[r2SCAN] Mg₃FeRh₄ (Pmmm): volume = 14.3 Å^3/atom
[r2SCAN] HfNiIr (P6₃/mmc): imaginary part of the interband dielectric function at 0.5 eV = 45, imaginary part of the interband dielectric function at 0.75 eV = 30, imaginary part of the interband dielectric function at 1 eV = 16, imaginary part of the interband dielectric function at 1.25 eV = 17, imaginary part of the interband dielectric function at 1.5 eV = 20, imaginary part of the interband dielectric function at 2 eV = 20
[r²SCAN+U] Zn₂Mn₃O₈ (C2/m): shear modulus = 54.1 GPa, modulus of elasticity in tension = 146 GPa, Poisson ratio = 0.35, mass density = 5.29 g/cm^3, bulk modulus (K) = 161 GPa, universal anisotropy index A^U = 5.1 [observed: Zn2Mn3O8 (ordered spinel): density = 5.06 g/cm³ (X-ray density)]
[r²SCAN+rVV10 with HSE06 band edges] rhombohedral AlF₃(10-14)/orthorhombic Sr₂Nb₂O₇(010): valence-band offset (AlF₃ minus Sr₂Nb₂O₇) = -1.96 eV, conduction-band offset (AlF₃ minus Sr₂Nb₂O₇) = 4.73 eV
[rVV10] Pb₂In₂S₃Po₂ (P-3m1): volume = 29.3 Å^3/atom
[HSE06] Zn3In, (001) film, about 8 Å thick, with Al for the outermost In: near-Fermi-level density of states (DOS, window half-width ≈ 0.2 eV) = 0.247 states/eV per atom
[r²SCAN with HSE06 band edges] Cr₃Si contact on Si(001), with interfacial P (remark: this method failed its lab check): Schottky barrier to the conduction band = 0.51 eV, Schottky barrier to the valence band = 0.61 eV
[r2SCAN] SrAuAl₄Ge₂ (R-3m): spectral reflectance R(λ) at 450 nm = 46 %, spectral reflectance R(λ) at 550 nm = 43 %, spectral reflectance R(λ) at 633 nm = 39 %, spectral reflectance R(λ) at 650 nm = 38 %
[r2SCAN] HfCu2 (P6/mmm), (10-11) surface: r2SCAN E_ads(H₂O, molecular) = -0.93 eV
[r²SCAN+D3(BJ)] Sr₄MoAlO₈ (Cmmm), point defect Moᵢ×, pure-element reservoirs, 28-atom supercell (remark: doubtful: it includes the strain energy of another functional's geometry): formation energy = 7.29 eV
[rVV10] R-Nb2O5 (C2/m): volume = 14.4 Å^3/atom [observed: volume = 14.64 Å³/atom (diffraction)]
[r²SCAN+rVV10 shifted to the HSE06 gap] Ag₂SnTe₃ (Cmc2₁): RI at 589 nm (along a) = 3.13, refractive index for 589 nm light polarised parallel to the b-axis = 3.10, RI at 589 nm (along c) = 3.10
[r2SCAN] hP12-WB₂ (P6₃/mmc): shear modulus = 238 GPa, modulus of elasticity in tension = 578 GPa
[r²SCAN+rVV10 with HSE06 band edges] Cu(111) on SnO2(100) (rutile structure): Schottky barrier to the conduction band = -0.15 eV [observed: Cu on SnO2: Schottky barrier for electrons = 0.47 eV (298 K, photoresponse)]
[r2SCAN] InMoN₂ (C2/m), non-spin-polarized: volume = 12.6 Å^3/atom
[B3LYP] MnPS₃ (C2/m) (remark: it relaxed far from the starting structure): heat of formation = -0.68 eV atom⁻¹
[r2SCAN] ZrPtO₄ (I4₁md): hole effective mass (harmonic mean over directions) = 1.589 m_0
[r²SCAN + SOC] Fe₂Zn (I4/mmm): anisotropy constant K = 1.81 MJ/m³, E_MCA = 0.21 meV per magnetic atom, μ₀H_a = 2.8 T, magnetic hardness parameter √(K/(μ₀M_s²)) = 0.93, theoretical (BH)_max = 519 kJ/m³, spin magnetization μ₀M = 1.61 T
[r²SCAN+rVV10] TaWO5 (C2/c): heat of formation = -2.62 eV atom⁻¹
[r2SCAN] Ni₁₄RhGa (Amm2): resistivity × MFP, worst axis = 10.8 ×10⁻¹⁶ Ω m², current spin polarization = 47 %
[r2SCAN] Nb₃VSe₆ (P6₃22): 4d-projected local density of states at the Fermi level per eV per niobium atom = 0.084, 3d-projected local density of states at the Fermi level per eV per vanadium atom = 0.29, 4p-projected local density of states at the Fermi level per eV per selenium atom = 0.025
[r²SCAN+rVV10] K₃Al₂Bi₃ (Cmcm): Vzz at the Al nucleus = -1.91 ×10²¹ V/m², EFG asymmetry parameter η at the Al site = 0.51, size of the Al NMR quadrupolar coupling CQ = 6.79 MHz, highest zero-field quadrupole resonance frequency of the Al nuclei = 1.94 MHz
[r²SCANh] AgScS₂ (Pnma): calculated smallest valence-to-conduction band separation at the same k-point = 2.46 eV, calculated E_gap with SO coupling = 2.23 eV, mass density = 4.51 g/cm^3, energy above the convex hull of competing phases = 19 meV atom⁻¹
[r2SCAN] Tl₂Ta₂O₇ (Fd-3m): mean Bader basin volume V_Bader of Tl = 19.9 Å^3, mean Bader basin volume V_Bader of Ta = 9.0 Å^3, mean Bader basin volume V_Bader of O = 13.1 Å^3